Crystal; Space group; Theory; Result; experiment
Rb2Ag2USe4; C2/m; r2SCAN+rVV10; largest sphere-integrated spin magnetic moment 2.04 μ_B; -
Sc4CoNi2Zn; #166; r2SCAN; largest sphere-integrated spin magnetic moment 1.35 μ_B; -
Ca2CuO2Br2; #139; r2SCAN+U+rVV10; largest sphere-integrated spin magnetic moment 0.59 μ_B; -
AgCrSnSe4; Imma; r2SCAN; "largest sphere-integrated spin magnetic moment 2.92 μ_B; energy difference E_non-AM − EAM between the most stable non-altermagnetic and altermagnetic orders -30 meV per magnetic atom"; -
RbCrCl3; P-1; r2SCAN+U+rVV10; largest sphere-integrated spin magnetic moment 3.42 μ_B; -
Cs3La2US6; #12; r2SCAN+rVV10; largest sphere-integrated spin magnetic moment 2.57 μ_B; -
Ba2Mn3Sb2O2; #139; r2SCAN; largest sphere-integrated spin magnetic moment 4.10 μ_B; ordered moment 3.56 μB (single crystal, for Mn, 6 K, single-crystal neutron diffraction)
CeOs4B4; #86; r2SCAN; largest sphere-integrated spin magnetic moment 0.48 μ_B; -